Within r2SCAN, SbSnV (space group Fmmm) is found to have a K_0 of 79 GPa.
Y3Rh2In3 (space group P-62m) was studied in r2SCAN, where its reflectivity for light of wavelength 450 nm equals 47 %, its reflectivity for light of wavelength 550 nm equals 51 %, its reflectivity for light of wavelength 633 nm equals 59 % and its reflectivity for light of wavelength 650 nm equals 60 %.
Within r2SCAN, Au2Pd5Zr (space group Pbam) is found to have a plasma energy of 3.74 eV, a root-mean-square Fermi velocity of 5.59 ×10⁵ m/s, a product of resistivity and mean free path of 22.3 ×10⁻¹⁶ Ω m², an ω_p,min of 3.03 eV, a max. plasma freq. of 4.73 eV and a ρλ product along the best axis of 15.2 ×10⁻¹⁶ Ω m².
CuGe4O12Yb2 (space group P-1) (T = 300 K) was studied in r2SCAN, where its lattice thermal conductivity along the a axis within a single 100 nm grain equals 2.9 W/m·K, its phonon thermal conductivity in the b direction inside one 100 nm grain equals 3.1 W/m·K and its lattice thermal conductivity κ_L of an individual 100 nm crystallite along the c axis equals 2.9 W/m·K.
GaNb9Pt4 (space group I4/mcm) was studied in r2SCAN, where its average Bader volume of Nb equals 15.6 Å^3, its average Bader volume of Pt equals 19.9 Å^3 and its average Bader volume of Ga equals 17.4 Å^3.
Within r2SCAN, Y2ScSbO7 (space group Imma) is found to have a hull distance of 0.0 meV atom⁻¹, an E_coh of 6.38 eV/atom, a crystal density of 5.47 g cm⁻³ and an E_form (SOC) of -3.220 eV/atom.
Within vdW-DF2, a substitutional C impurity at the Si site in stannite Cu2SiTe4Zn (sublattice concentration 1/5) (remark: doubtful: it includes the strain energy of another functional's geometry) is found to have a ΔE_sub of 3.45 eV.
Tl3Sc3HfS8 (space group R-3m) was studied in r2SCAN, where its formation energy per atom equals -1.65 eV/atom.
Pt2Ta (space group Cmcm) was studied in PET-OMat-S (machine-learned potential) (remark: doubtful), where its atomic volume equals 16.4 A^3/atom. Experimentally, it has a volume of 15.90 Å³/atom (diffraction).
Within r2SCAN, Ca2O7V2 (space group C2/m) (T = 300 K) is found to have a lattice thermal conductivity along the a axis within a single 100 nm grain of 3.4 W/m·K, a phonon thermal conductivity in the b direction inside one 100 nm grain of 2.6 W/m·K and a lattice thermal conductivity κ_L of an individual 100 nm crystallite along the c axis of 2.9 W/m·K.
AlIn5N3P3 (space group P3m1) ([0001]–[1-100] shear strain: +1.8%) was studied in PBEsol, where its frequency of the lowest Γ-point optical mode (negative values denote imaginary frequencies) equals 32.88 cm⁻¹.
CSi3Ti5 (space group P6_3/mcm) was studied in r2SCAN, where its elastic shear modulus equals 119 GPa, its elastic modulus equals 286 GPa, its Poisson's ratio ν equals 0.20, its crystal density equals 4.50 g cm⁻³, its modulus of hydrostatic compression equals 160 GPa and its universal elastic anisotropy index equals 0.08.
FePtZr2 (space group Pmma) (double counting: fixed, bands: pbesol, kelvin: 600) was studied in PBEsol+DMFT at 600 K with a fixed double counting, where its proportion of states on the magnetic ions at the poorer edge of the DMFT band gap, defined as 0 if the gap is absent or set by a broad band equals 0.00 %.
Within r2SCAN+rVV10, a film of Sr2Ta2O7(010) (Cmcm) on BaMg2Sb2(0001) (P-3m1) is found to have a work per unit area to separate the interface into two free surfaces of 0.94 J/m², a shortest interfacial contact distance of 2.03 Å and an interface dipole Δ of -0.94 eV.
Within r2SCAN+rVV10, Cl8Si3 (space group F-43c) is found to have an average electron effective mass of 11.00 m0.
GaLaN2 (space group P2_1/c) was studied in r2SCAN, where its crystal density equals 6.45 g cm⁻³, its energy above the lowest-energy combination of other phases equals 67 meV atom⁻¹ and its E_coh equals 5.13 eV/atom.
Within r2SCAN, FO7RuTa2 (space group Cmmm) is found to have an electric field gradient V_zz at Ru of 10.0 ×10²¹ V/m², a ruthenium electric field gradient (EFG) asymmetry parameter of 0.95, a magnitude of the Ru quadrupole coupling constant of 111 MHz, a highest pure quadrupole resonance frequency of ruthenium of 29.7 MHz, an electric field gradient V_zz at Ta of -48.0 ×10²¹ V/m² and a tantalum electric field gradient (EFG) asymmetry parameter of 0.33.
Interstitial Ag in amorphous Al2O3 was studied in HSE06 (remark: this method missed its lab check; a learned potential made the glass; only 3 of 6 sites gave a value), where its std. dev. over sites, vertical level vs. VBM, +3 → +2 equals 0.17 eV.
Mg4Se6Sn (space group Cc) was studied in r2SCAN+rVV10, where its energy offset between the first and second valence bands equals 0.00 eV.
PdPt2Sc2Zr (space group C2/c) was studied in PBEsol, where its frequency of the lowest Γ-point optical mode (negative values denote imaginary frequencies) equals -57.01 cm⁻¹.
Within r2SCAN, CuP2Sr2 (space group C2/m) is found to have an interband ε_2 at 0.5 eV of 0.14, an interband ε_2 at 0.75 eV of 0.29, an interband ε_2 at 1 eV of 0.75, an interband ε_2 at 1.25 eV of 2.8, an interband ε_2 at 1.5 eV of 4.2 and an interband ε_2 at 2 eV of 8.5.
Cl on O's site in amorphous Si4O5N2 (mean over sites) was studied in HSE06 (remark: this method missed its lab check in oxides; a learned potential made the glass; HSE06 spreads holes too much in silica; only 1 of 6 sites gave a value), where its ε_vert(0→+1) − E_VBM equals 0.83 eV, its vertical transition level (0 → +1), depth below the conduction band minimum equals 5.12 eV, its ε_vert(0→-1) − E_VBM equals 5.98 eV, its vertical transition level (0 → -1), depth below the conduction band minimum equals -0.04 eV, its ε_vert(-1→0) − E_VBM equals 0.91 eV and its vertical transition level (-1 → 0), depth below the conduction band minimum equals 5.04 eV.
Within r2SCAN+rVV10, Bi2Si2Zn (space group P2_1/c) is found to have a crystal density of 7.03 g cm⁻³, an energy above the lowest-energy combination of other phases of 86 meV atom⁻¹, an E_coh of 3.20 eV/atom and a DOS(E_F) of 0.12 per eV per atom.
Within r2SCAN+rVV10 shifted to the HSE06 gap, C6H9N5Pd (space group P-1) is found to have a n_∞ of 1.78, an optical dielectric constant of 3.16, a refractive index at a wavelength of 589 nm of 1.81, a long-wavelength refractive-index anisotropy of 0.340, a Δn at 589 nm of 0.365 and an Abbe's number of 35.
Ba2Mg3 (space group Fdd2) was studied in r2SCAN, where its elastic tensor component C11 equals 27.4 GPa, its elastic tensor component C12 equals 14.4 GPa, its elastic tensor component C13 equals 10.3 GPa, its elastic tensor component C22 equals 28.9 GPa, its elastic tensor component C23 equals 14.3 GPa and its elastic tensor component C33 equals 29.6 GPa.
Within HSE06, BaCN2 (space group R-3m) (+1% biaxial strain parallel to (0001), zero out-of-plane strain) is found to have a mean nearest-neighbour distance of 1.631 Å, a shortest center-to-vertex distance in the C coordination polyhedron of 1.231 Å and a longest C bond length in the first coordination shell of 1.231 Å.
Within r2SCAN, Y6TeO12 (space group R-3) (at 300 K) is found to have a frequency at 50% cumulative lattice thermal conductivity of 70 cm⁻¹ and a frequency at 90% cumulative lattice thermal conductivity of 156 cm⁻¹.
Within PBEsol, Co2MnPt8 (space group C2/m) (lattice fixed to that of MnCo2Ni8) is found to have a mean nearest-neighbour distance of 2.407 Å and a mean distance d_avg of the 12 nearest atoms from the Pt site of 2.468 Å.
BaPb3-type Al3Y was studied in r2SCAN, where its bare Drude plasma energy equals 4.15 eV, its smallest principal Drude plasma energy ħω_p equals 4.02 eV, its lowest plasmon energy equals 14.85 eV, its solar absorptance of an opaque sample equals 38 %, its visible light transmittance of a 10 nm film equals 14 % and its spectral extent of optical hyperbolicity equals 0.00 eV.
NH4In(C2O4)2·2H2O (space group P6_222) was studied in r2SCAN+rVV10, where its largest phonon frequency in the Brillouin zone equals 3641 cm⁻¹, its highest long-wavelength LO phonon frequency ω_LO equals 3641 cm⁻¹, its mean phonon frequency equals 968 cm⁻¹, its Debye temperature θ_D from the average phonon frequency equals 1857 K, its widest phononic band gap equals 1449 cm⁻¹ and its phonon zero-point energy E_ZP equals 180.0 meV atom⁻¹.
Within r2SCAN, AsSb2Sc4Se (space group P2/m) is found to have an electric field gradient V_zz at As of -0.65 ×10²¹ V/m², an arsenic electric field gradient (EFG) asymmetry parameter of 0.85, a magnitude of the As quadrupole coupling constant of 4.89 MHz, a highest pure quadrupole resonance frequency of arsenic of 2.72 MHz, an electric field gradient V_zz at Se of -2.02 ×10²¹ V/m² and a selenium electric field gradient (EFG) asymmetry parameter of 0.51.
Within r2SCAN, MgCu8In3 (space group P3m1) is found to have a volume-specific absorption cross-section σ_abs/V of a small sphere in H₂O (400–700 nm) of 13 μm²/μm³ and a volume-specific absorption cross-section σ_abs/V of a small sphere in H₂O (700–1350 nm) of 3.4 μm²/μm³.